Calculated properties

Task: estimate the HSEsol result for YAuGa (P63/mmc, hexagonal).
Answer: lowest zone-center optical phonon frequency (negative if imaginary) 36.39 cm^-1

Q: What does DFT-r2SCAN give for Zr3NiPdAuAl3 (P-6, hexagonal)?
A: The EFG tensor eigenvalue Vzz for Zr is -5.45 ×10²¹ V/m², the electric field gradient asymmetry η at the zirconium nucleus is 0.97, the absolute value of the nuclear quadrupole coupling constant of zirconium is 23.2 MHz, the frequency of the uppermost Zr NQR line is 6.17 MHz, the EFG tensor eigenvalue Vzz for Ni is -2.78 ×10²¹ V/m² and the electric field gradient asymmetry η at the nickel nucleus is 0.00.

Task: estimate the r2SCAN+rVV10 result for RhOSe (F-43m, cubic).
Answer: total magnetic moment per atom 0.00 Bohr magnetons per atom

Task: estimate the DFT-r2SCAN result for SrFe2Sb2 (P-3m1).
Answer: DOS near EF (about ±0.2 eV) 0.617 states/eV per atom, spin polarization ratio near the Fermi energy -33.48 % and largest local spin magnetic moment μ_spin 3.044 Bohr magnetons

Q: What does DFT-r2SCAN give for Th3SeS2 (P-3m1, trigonal)?
A: The ω_max(Γ) without LO-TO splitting is 297 cm^-1.

Task: estimate the rev-vdW-DF2 result for TiAg (P4/mmm, tetragonal).
Answer: E_f 0.07 eV atom⁻¹
In the lab, TiAg (P4/nmm) shows a formation enthalpy of -3.199 kJ/mol (powder, direct synthesis calorimetry).

Q: What does DFT-r2SCAN give for Ba2Cu2P2Te2O13 (C2/c, monoclinic)?
A: The second-order elastic constant C11 is 191 GPa, the second-order elastic constant C12 is 40.7 GPa, the second-order elastic constant C13 is 57.9 GPa, the second-order elastic constant C22 is 61.8 GPa, the second-order elastic constant C23 is 32.5 GPa and the second-order elastic constant C33 is 149 GPa.

Task: estimate the DFT-PBEsol result for Si2CGe (P-4m2) (-1% uniaxial strain along [100]).
Answer: lowest zone-center optical phonon frequency (negative if imaginary) 72.26 cm^-1

Task: estimate the r2SCAN+rVV10 result for Tl2AsHS4 (P1, triclinic).
Answer: calculated band gap 1.92 eV

Q: What does r2SCAN+rVV10 give for ZrSbAs (C2/m, monoclinic)?
A: The volume is 22.2 Å³/atom.

Q: What does r2SCAN+SOC give for electron transport in ordered GaSb0.75As0.25 (P-43m, cubic) (remark: The undoped crystal's own electrons and holes change the coefficient by 10 μV/K or more up to 10¹⁹ per cm³ at 300 K, up to 10¹⁹ at 600 K and up to 10¹⁹ at 900 K, and the second set's often at heavier doping and lower temperature too. Those values hang on the overlap, and on giving electrons and holes the same relaxation time. r2SCAN can close a real gap. HSE06 gives these bands a gap of 0.27 eV)?
A: The Seebeck coefficient (1e+18 cm⁻³ doping, 600 K) is -13 μV K⁻¹, the Seebeck coefficient (1e+19 cm⁻³ doping, 600 K) is -61 μV K⁻¹ and the Seebeck coefficient (1e+20 cm⁻³ doping, 600 K) is -61 μV K⁻¹.

Q: What does DFT-HSE06 give for K2CrHf2Se6 (C2/m, monoclinic)?
A: The calculated Eg (direct) is 1.34 eV and the bandgap calculated with spin–orbit coupling (SOC) is 1.27 eV.

Task: estimate the r2SCAN+rVV10 result for ordered Sn0.5Ge0.5S (Pmc21, orthorhombic).
Answer: second-order elastic constant C11 90.3 GPa, second-order elastic constant C12 35.0 GPa, second-order elastic constant C13 17.2 GPa, second-order elastic constant C22 39.9 GPa, second-order elastic constant C23 15.0 GPa and second-order elastic constant C33 54.2 GPa

Task: estimate the r2SCAN+rVV10 result for HgTiO3 (R-3).
Answer: density 8.06 g/cc and cohesive energy per atom 5.00 eV atom⁻¹

Q: What does DFT-PBEsol give for SrBeSi2As4 (I-4) (remark: doubtful: it relaxed to a cell whose proportions differ from the given one's by over 8%)?
A: The lowest zone-center optical phonon frequency (negative if imaginary) is -54.14 cm^-1.

Task: estimate the r2SCAN+rVV10 result for CaNiO (P42/mmc, tetragonal) (keeping the CaNiN lattice).
Answer: largest local spin magnetic moment μ_spin 0.000 Bohr magnetons

Task: estimate the DFT-HSE06 result for Mn6SbO12 (P-1, triclinic).
Answer: largest local moment 3.33 Bohr magnetons, magnetic polarization J 1.37 T and energy of the lowest non-ferromagnetic order relative to the ferromagnetic state 6 meV per magnetic atom

Task: estimate the DFT-r2SCAN result for PbGdAgS3 (C2/m).
Answer: size of the spin moment per gadolinium atom with spin-orbit interaction included 6.93 Bohr magnetons

Q: What does r2SCAN with HSE06 band edges give for a germanium substitutional on phosphorus (GeP) in MgP4 (P21/c, monoclinic) (crystallographic site 4e, x/a = 0.4, y/b = 0.61, z/c = 0.1)?
A: The (0/−1) acceptor level above the valence band is 0.08 eV and the (0/−1) acceptor level below the conduction band is 1.12 eV.

Q: What does HSE06+SOC give for electron transport in LiAlP2S6 (C2/c, monoclinic)?
A: The largest ratio of power factor to scattering time at 300 K is 17 ×10¹⁰ W/(m K² s), the largest ratio of power factor to scattering time at 600 K is 32 ×10¹⁰ W/(m K² s) and the largest ratio of power factor to scattering time at 900 K is 44 ×10¹⁰ W/(m K² s).

Q: What does DFT-r2SCAN give for a substitutionally disordered alloy of IrSbTe0.25S0.75 (P213, cubic)?
A: The volume is 19.7 Å³/atom.

Task: estimate the r2SCAN+U result for a random alloy of Zn0.75Fe0.25Cr2O4 (Fd-3m).
Answer: E_mix 1.4 meV/atom, enthalpic interaction parameter 0.051 eV per shared site, density 5.28 g/cc and excess volume relative to Vegard's law 0.0 %

Task: estimate the DFT-HSE06 result for Li2Pb(OH)6 (P21/c).
Answer: calculated band gap 4.19 eV

Task: estimate the DFT-r2SCAN result for Ti3C2 (Fddd, orthorhombic).
Answer: Bader volume averaged over Ti sites 11.2 Å³ and Bader volume averaged over C sites 13.6 Å³